First-principles data

crystal & space group & system & experiment & functional & remark & average volume per atom [Å^3/atom] \\
\hline
Ba3SnTa2O9 & P-3m1 & - & - & DFT (r2SCAN) & - & 15.4 \\
Sr2ZrPdO6 & P4/mmm & ordered, space group P4/mmm, 33% unlike pairs & - & DFT (r2SCAN) & - & 13.4 \\
La2Cr2CSi2 & I4/mmm & P = 6 GPa & - & DFT (PBEsol) & - & 16.4 \\
HgZnS2 & Pmn21 & - & - & hybrid DFT (HSE06) & - & 22.7 \\
In5AlP6 & Pm & - & - & hybrid DFT (HSE06) & - & 24.7 \\
Ba5V5O14 & P-3m1 & +1% biaxial strain in the (0001) plane & - & DFT (r2SCAN) & - & 14.7 \\
Fe2Ni9Sb & P4/mmm & - & - & DFT (r2SCAN) & - & 11.5 \\
Ba2MnTaO6 & I4/mmm & - & - & r2SCAN+U & - & 13.5 \\
MnFe4Ga & P-1 & - & - & DFT (r2SCAN) & - & 12.5 \\
Ba2PdO3 & Immm & - & volume 17.39 Å³/atom (diffraction) & hybrid DFT (HSE06) & - & 17.4 \\
Sc4YAl3N8 & R3m & - & - & PET-MAD-S 1.6 (machine-learned potential) & - & 10.5 \\
MgHgGe2P4 & I-4 & -1.2% uniaxial strain along [001] & - & hybrid DFT (HSE06) & - & 22.0 \\
AlGaN2 & Cm & - & - & DFT (PBEsol) & doubtful: it relaxed to a cell whose proportions differ from the given one's by over 8% & 10.9 \\
AgZn2InTe4 & I-4 & - & - & r2SCAN+rVV10 & - & 30.6 \\
LiTlC & F-43m & - & - & DFT (r2SCAN) & - & 14.3 \\
C15H10O2 & P-1 & P = 0.5 GPa & C15H10O2 (P-1) at ambient pressure: volume 9.78 Å³/atom (296 K, diffraction) & PET-OMat-S+D3(BJ) (machine-learned potential) & - & 8.8 \\
La2RuAuC & P4/mmm & - & - & DFT (r2SCAN) & - & 22.2 \\
ZnRe2O8 & P-3m1 & - & - & rev-vdW-DF2 & doubtful: the pseudopotential, basis or grid may have caused an error & 16.1 \\
BaIn2(P2O7)2 & C2/c & - & - & DFT (r2SCAN) & - & 13.4 \\
CaIr5P2 & Immm & - & - & DFT (r2SCAN) & - & 15.5 \\
In3GaN4 & R-3m & P = 7.5 GPa & - & hybrid DFT (HSE06) & - & 11.3 \\
SnNb4Ge5 & R3m & - & - & PET-MAD-S 1.6 (machine-learned potential) & - & 19.4 \\
villiaumite (NaF) & - & - & volume 12.49 Å³/atom (341 K, diffraction) & DFT (r2SCAN) & - & 12.3 \\
Pb3ZrTi2O9 & P4/mmm & P = 3 GPa & - & DFT (r2SCAN) & - & 12.8 \\